{"compound": "BaHg2O2Cl2", "space_group": "P4/mbm", "method": "r²SCAN", "mean longitudinal polar phonon [meV]": 26}
{"compound": "orthorhombic MgTe₂Zn", "space_group": "Pmn2₁", "system": "absolute temperature 300 K", "method": "r²SCAN+rVV10", "frequency below which heat is carried (50%) [cm-1]": 31, "frequency below which heat is carried (90%) [cm-1]": 70}
{"compound": "orthorhombic Cs₃Fe₂S₄", "space_group": "Pnma", "system": "absolute temperature 300 K", "method": "r²SCAN+rVV10", "median speed (heat carriers along the worst direction) [km/s]": 1.0, "median lifetime (heat carriers along the worst direction) [ps]": 8.5}
{"compound": "chalcopyrite InLiSe₂", "system": "free holes", "method": "HSE06 with spin–orbit coupling", "Seebeck coefficient at 600 K (doping 1e+18 per cm³) [μV/K]": 636, "Seebeck coefficient at 600 K (doping 1e+19 per cm³) [μV/K]": 439, "Seebeck coefficient at 600 K (doping 1e+20 per cm³) [μV/K]": 250, "Seebeck coefficient at 600 K (doping 1e+21 per cm³) [μV/K]": 100}
{"compound": "triclinic C₁₆H₁₁N₄O₃Re", "space_group": "P1̄", "method": "r²SCAN+rVV10", "field gradient Vzz (Re) [×10²¹ V/m²]": 8.26, "field gradient's asymmetry (Re)": 0.97, "quadrupole coupling size (Re) [MHz]": 387, "highest NQR line (Re) [MHz]": 103}
{"compound": "monoclinic ClI₂Tl₃", "space_group": "C2/c", "method": "r²SCAN shifted to the HSE06 gap with spin–orbit coupling", "calculated onset above band gap [eV]": 0.04, "onset of direct absorption at 10 per μm [eV]": 3.01, "direct absorption at 589 nm [per μm]": 0.00, "efficiency of an ideal solar cell 0.5 μm thick by direct absorption [%]": 13.4}
{"compound": "hexagonal Al₃AuMg₆", "space_group": "P6₃mc", "method": "GGA-PBEsol", "net magnetic moment [μB per atom]": 0.00}
{"compound": "ZnNiO(AsO4)", "space_group": "Pnma", "method": "r²SCAN+U", "other spins edge below the valence band top [eV]": 0.24, "other spins edge above the conduction band bottom [eV]": 1.98}
{"compound": "CdHgTe2", "space_group": "R3m", "method": "PET-MAD-S 1.6 (machine-learned potential)", "mean lattice thermal conductivity at 300 K [W/(m K)]": 1.501, "lattice thermal conductivity across the c axis at 300 K [W/(m K)]": 1.515, "lattice thermal conductivity along the c axis at 300 K [W/(m K)]": 1.473, "mean lattice thermal conductivity at 300 K with a single isotope of each element [W/(m K)]": 1.508}
{"compound": "tetragonal BCuGeS₄", "space_group": "I4̄", "method": "HSE", "volume [Å³ per atom]": 18.1}
{"compound": "rhombohedral AmO₁₂Sb₅", "space_group": "R3̄m", "method": "r²SCAN", "magnetisation [T]": 0.28}
{"compound": "orthorhombic Fe₆Ga₆Gd", "space_group": "Immm", "method": "r²SCAN", "states at the Fermi level per eV per atom of its element (Gd 5d)": 0.34, "states at the Fermi level per eV per atom of its element (Gd 4f)": 0.029, "states at the Fermi level per eV per atom of its element (Fe 3d)": 0.48, "states at the Fermi level per eV per atom of its element (Ga 4s)": 0.026, "states at the Fermi level per eV per atom of its element (Ga 4p)": 0.27}
{"compound": "trigonal BaNiO₂", "space_group": "P3₁21", "method": "GGA-PBEsol", "volume [Å³ per atom]": 15.8, "lab value": "BaNiO2 (Cmcm): volume = 15.58 Å³/atom (diffraction)"}
{"compound": "trigonal Ca₃Ge₅O₁₄Zn", "space_group": "P321", "system": "electron transport", "method": "r²SCAN with spin–orbit coupling", "Seebeck coefficient at 600 K (doping 1e+18 per cm³) [μV/K]": -464, "Seebeck coefficient at 600 K (doping 1e+19 per cm³) [μV/K]": -270, "Seebeck coefficient at 600 K (doping 1e+20 per cm³) [μV/K]": -104}
{"compound": "orthorhombic Br₃Cs₂HgI", "space_group": "Immm", "method": "PET-MAD-S 1.6 (machine-learned potential)", "shear modulus (Hill average) [GPa]": 4.48, "Young's modulus (Hill average) [GPa]": 11.98, "Poisson's ratio (Hill average)": 0.339, "longitudinal speed of sound in a polycrystal [km/s]": 2.007, "transverse speed of sound in a polycrystal [km/s]": 0.991, "elastic Debye temperature [K]": 94.27}
{"compound": "Pt2Al3", "space_group": "P-3m1", "system": "-1% uniaxial strain along [11-20]", "method": "r²SCAN", "density of states within about 0.2 eV of the Fermi level [states/eV per atom]": 0.164, "energy relative to the unstrained cell [meV/atom]": 1.041, "uniaxial stress, positive in tension [GPa]": -2.068}